Simulation summary

| Formula | Space group | Functional | Heat capacity at constant pressure at 300 K by PBEsol [J/(mol K)] | measured |
|---|---|---|---|---|
| HfIrAl | Pnma | PBEsol, quasi-harmonic to first order, at constant pressure | 71.1 | - |
| La6LuGa | Fm-3m | PBEsol, quasi-harmonic to first order, at constant pressure, with the electrons' part, if any | 207.2 | - |
| ThP2 | Pnma | PBEsol, quasi-harmonic to first order, at constant pressure | 69.9 | - |
| V5P3 | P63/mcm | PBEsol, quasi-harmonic to first order, at constant pressure, with the electrons' part, if any | 177.6 | - |
| rock-salt CsF | Fm-3m | PBEsol, quasi-harmonic to first order, at constant pressure, with the electrons' part, if any | 51.8 | heat capacity 51.1 J/(mol K) (298.15 K, evaluated compilation) |
| B20 NiSi | P213 | PBEsol, quasi-harmonic to first order, at constant pressure | 46.2 | NiSi (Pnma): heat capacity 45.63 J/(mol K) (293 K) |
| La3GaO | Pm-3m | PBEsol, quasi-harmonic to first order, at constant pressure, with the electrons' part, if any | 121.0 | - |
| PtYSb | P63mc | PBEsol, quasi-harmonic to first order, at constant pressure, with the electrons' part, if any | 74.1 | - |
| Co3GdB2 | P6/mmm | PBEsol, quasi-harmonic to first order, at constant pressure, with the electrons' part, if any | 127.8 | - |
| SrSiF6 | R-3m | PBEsol, quasi-harmonic to first order, at constant pressure | 161.6 | - |
| La4Ge3 | I-43d | PBEsol, quasi-harmonic to first order, at constant pressure, with the electrons' part, if any | 174.3 | - |
| NaHg2O2I | P6222 | PBEsol, quasi-harmonic to first order, at constant pressure | 136.8 | - |
| Pr3Ta2N6 | I4/mmm | PBEsol, quasi-harmonic to first order, at constant pressure, with the electrons' part, if any | 227 | - |
| ThLa3 | Pm-3m | PBEsol, quasi-harmonic to first order, at constant pressure, with the electrons' part, if any | 104.4 | - |
| Cu2HfSi2 | I4/mmm | PBEsol, quasi-harmonic to first order, at constant pressure, with the electrons' part, if any | 113.5 | - |
| Zn2CaSi2 | I4/mmm | PBEsol, quasi-harmonic to first order, at constant pressure | 118.0 | - |
| Tl3Dy | Pm-3m | PBEsol, quasi-harmonic to first order, at constant pressure | 104.0 | - |
| NaCl-type NdSe | - | PBEsol, quasi-harmonic to first order, at constant pressure, with the electrons' part, if any | 49.8 | heat capacity 11.797 cal/(mol K) (298 K) |
| Zr5Ge3C | P63/mcm | PBEsol, quasi-harmonic to first order, at constant pressure, with the electrons' part, if any | 208.8 | - |
| PdAg5CdIn | P4/mmm | PBEsol, quasi-harmonic to first order, at constant pressure, with the electrons' part, if any | 204.8 | - |
| GaNiMg | Imma | PBEsol, quasi-harmonic to first order, at constant pressure, with the electrons' part, if any | 72.3 | - |
| Cu4CaP2 | P42/mnm | PBEsol, quasi-harmonic to first order, at constant pressure, with the electrons' part, if any | 166.6 | - |
| Rh2PaP2 | P-3m1 | PBEsol, quasi-harmonic to first order, at constant pressure, with the electrons' part, if any | 116.0 | - |
| UCsSbO6 | Imma | PBEsol, quasi-harmonic to first order, at constant pressure | 182.7 | - |